1. monoclinic Bi₃PtTe (space group P2₁/m): r2SCAN+rVV10 volume per atom 29.1 Å³/atom
2. La3Ir on amorphous Al2O3: r2SCAN meta-GGA (remark: a learned potential made the glass) work function of the separated electrode 2.60 eV
3. monoclinic Ta₂Cu₃Tl₃S₈ (space group C2): r2SCAN+rVV10 stiffness coefficient c11 33.9 GPa, stiffness coefficient c12 12.0 GPa, stiffness coefficient c13 14.3 GPa, stiffness coefficient c22 93.9 GPa, stiffness coefficient c23 19.2 GPa, stiffness coefficient c33 35.9 GPa
4. tetragonal Pt₂IrW (space group I-4m2): r2SCAN meta-GGA volume per atom 14.9 Å³/atom
5. trigonal TiCrSi₃C₅ (space group P3m1), biaxially strained by +1% in the (0001) plane, cell otherwise fixed: r2SCANh maximum site-projected spin moment 2.086 μ_B, strain energy Es 3.509 meV atom⁻¹, mean in-plane stress σ∥ (positive = tensile) 4.994 GPa
6. monoclinic Mo₃Te₂Se₄ (space group C2/c), temperature: 900, bands: hse06, carriers: electrons, doping: 19: AMSET without the carriers' screening of phonons (r2SCAN's bands fitted to HSE06's, with spin-orbit coupling) Seebeck coefficient calculated with AMSET at 900 K and an electron concentration of 10¹⁹ cm⁻³ -519 uV/K
7. amorphous 42.9Al₂O₃-57.1SrO (mol%): r2SCAN+rVV10 (remark: a learned potential made the glass) optical dielectric constant 2.83, static relative permittivity 10.4
8. orthorhombic SrSi (strontium monosilicide) (space group Pnma): GGA-PBEsol λ 0.161, electron mean free path at 300 K 11.80 nm
9. orthorhombic VAgCaO₄ (space group Pnma): r2SCAN meta-GGA modulus of rigidity (G) 33.3 GPa, Young's modulus E 84.2 GPa, Poisson coefficient 0.26, density ρ 4.50 g/cc, bulk modulus (K) 57.8 GPa, Ranganathan–Ostoja-Starzewski anisotropy index 0.60
10. orthorhombic In₄Au₂Nd (space group Pnma): r2SCAN meta-GGA ħω_p 3.20 eV, rms Fermi velocity ⟨v_F²⟩^(1/2) 5.69 ×10⁵ m/s, ρλ 29.0 ×10⁻¹⁶ Ω m², smallest principal plasma frequency 2.43 eV, maximum Drude plasma frequency 4.20 eV, resistivity × MFP along the best axis 16.9 ×10⁻¹⁶ Ω m²
11. hexagonal SnPtZr (space group P6₃mc): r2SCAN meta-GGA per-atom electron population of the occupied Sn(5p) states 3.0, tin 5p band centre (filled states only, Fermi level at zero) -3.77 eV
12. AuZn(110) on a RhTe(10-10) substrate: r2SCAN+rVV10 separation work 1.43 J m⁻², minimum interfacial distance 2.49 angstrom, contact potential difference -0.11 eV
13. orthorhombic YbSeO₄ (space group Cmcm): r2SCAN meta-GGA interband imaginary permittivity ε″ at 0.5 eV 12, interband imaginary permittivity ε″ at 0.75 eV 7.8, interband imaginary permittivity ε″ at 1 eV 5.8, interband imaginary permittivity ε″ at 1.25 eV 2.1, interband imaginary permittivity ε″ at 1.5 eV 0.46, interband imaginary permittivity ε″ at 2 eV 0.00
14. Fm-3m YP(100) on Fm-3m CeO2(110): r2SCAN+rVV10 with HSE06 band edges (remark: this method failed a lab check: a barrier's change between two metals on one substrate) Schottky barrier to the conduction band 0.78 eV, Schottky barrier to the valence band 2.70 eV
15. amorphous Si46Al44Ti10 oxynitride with 21% N: a learned potential density ρ 2.758 g/cc, number density n 79.312 atoms/nm³, mean cation coordination number 4.226
16. Bi₄Si₃O₁₂(110) on PbSe(110): r2SCAN+rVV10 with HSE06 band edges hole barrier from the film into the substrate -2.56 eV, electron barrier from the substrate into the film 1.96 eV
17. cubic PdYSr₂O₆ (space group Fm-3m): r2SCAN meta-GGA volume-normalized absorption cross section of a small nanosphere in water (400–700 nm) 1.3 μm²/μm³, volume-normalized absorption cross section of a small nanosphere in water (700–1350 nm) 3.1 μm²/μm³
18. CuInZrTe2S (space group Cmcm): r2SCAN meta-GGA distance to the convex hull 96 meV atom⁻¹, atomization energy per atom 4.03 eV atom⁻¹, density ρ 6.16 g/cc, DFT+SOC formation energy -0.781 eV atom⁻¹
19. PrNpO4 (space group R-3m): r2SCAN meta-GGA shortest Np–O bond length 2.12 angstrom, shortest Pr–O bond length 2.46 angstrom
20. orthorhombic Ir₂MoSi₃ (space group Pmc2₁): r2SCAN meta-GGA interband imaginary permittivity ε″ at 3 eV 12, interband imaginary permittivity ε″ at 5 eV 13
21. hydrogenated amorphous silicon, with 10% H, V(H), arithmetic mean over sites: r2SCAN meta-GGA (remark: the same calculation in HSE06 failed its lab check in oxides; a learned potential made the glass) E(+1/0) - E_VBM 0.27 eV, E(0/-1) - E_VBM 0.54 eV, E(+1/-1) - E_VBM 0.40 eV
22. monoclinic Cu₄KAsS₄ (space group P2₁): r2SCAN+rVV10 volume per atom 18.9 Å³/atom [measured: volume = 19.65 Å³/atom (293 K, diffraction)]
23. triclinic C₂₆H₁₈Cl₆N₂O₂ (space group P-1): r2SCAN+rVV10 shifted to the HSE06 gap computed onset energy in excess of the band gap Eg 0.03 eV, direct absorption onset at α = 10 μm⁻¹ 2.77 eV, α_dir(589 nm) 0.00 per μm, limiting efficiency of a 0.5-micrometre-thick solar cell based on the direct absorption spectrum 6.2 %
24. tetragonal AuTa₄ (space group I4/m), +1% biaxial strain parallel to (110): EAM (force field) (remark: without LO-TO splitting) highest phonon wavenumber at q = 0 (without LO–TO splitting) 148 cm^-1